{"formula": "Ni13In9", "sg": "C2/m", "xc": "DFT-r2SCAN", "net magnetization [μB per atom]": 0.0}
{"formula": "Cl6 Tl2 W1", "sg": "I4/mmm, tetragonal", "xc": "r2SCAN+rVV10", "mass per unit volume [g/cm^3]": 5.73, "E_coh [eV/atom]": 3.54}
{"formula": "Li5 O3 Rb1", "sg": "P4/mmm, tetragonal", "xc": "DFT-PBE", "mass per unit volume [g/cm^3]": 2.76, "energy above the convex hull of competing phases [meV per atom]": 100, "E_coh [eV/atom]": 3.60}
{"formula": "MgAl₂H₈ (magnesium alanate)", "sg": "P-3m1, trigonal", "case": "nanosheet, thickness of 3 layers", "xc": "PBE+D3(BJ)", "energy of cleavage [J/m^2]": 0.4}
{"formula": "F6 Sc1 Tl3", "sg": "R-3c, rhombohedral", "xc": "DFT-r2SCAN", "calculated bandgap [eV]": 4.4}
{"formula": "stillwellite-type LaSiBO₅", "sg": "P3₁, trigonal", "xc": "DD-r2SCANH with spin-orbit coupling", "DD-r²SCANH E_g(min. direct) − E_g(fundamental) [eV]": 0.00}
{"formula": "antiperovskite Ca₃GeN", "xc": "DFT-PBE", "mass per unit volume [g/cm^3]": 3.07, "energy above the convex hull of competing phases [meV per atom]": -17, "E_coh [eV/atom]": 3.68, "N(E_F) [per eV per atom]": 0.89}
{"formula": "Au1 Cl6 Cu1 K2", "sg": "P2₁/c, monoclinic", "xc": "r2SCAN+rVV10", "mass per unit volume [g/cm^3]": 3.71, "energy above the convex hull of competing phases [meV per atom]": 13, "E_coh [eV/atom]": 3.08}
{"formula": "ordered ThSe₀.₅S₁.₅", "sg": "Pmn2₁, orthorhombic", "xc": "rev-vdW-DF2", "mass per unit volume [g/cm^3]": 7.73}
{"formula": "Bi1 O8 V2 Y1", "sg": "I-4, tetragonal", "xc": "DFT-HSE06", "calculated minimum direct band gap [eV]": 3.76, "experiment": "Bi0.5Y0.5VO4 (alloy, I41/amd): band gap = 2.7 eV (diffuse reflectance onset)"}
{"formula": "barium-I", "case": "uniaxial strain ε = -2.4% along [111]", "xc": "DFT (LDA)", "ρλ figure of merit for basal-plane transport [10⁻¹⁶ Ω m²]": 19.41, "ρ × λ parallel to the c axis [10⁻¹⁶ Ω m²]": 20.32, "energy relative to the unstrained structure [meV per atom]": 3.543, "σ (uniaxial, tension positive) [GPa]": -0.921}
{"formula": "rhombohedral aluminum carbide", "case": "(0001) in-plane biaxial strain of -1%", "xc": "DFT-PBEsol", "lowest optical-branch frequency at the BZ center (negative for an imaginary mode) [cm-1]": 166.3, "mean electronic dielectric constant ε_∞": 8.034, "direction-averaged n(0)": 2.834, "experiment": "unstrained Al4C3 (hexagonal, R-3m): refractive index = 2.7 (at 589 nm)"}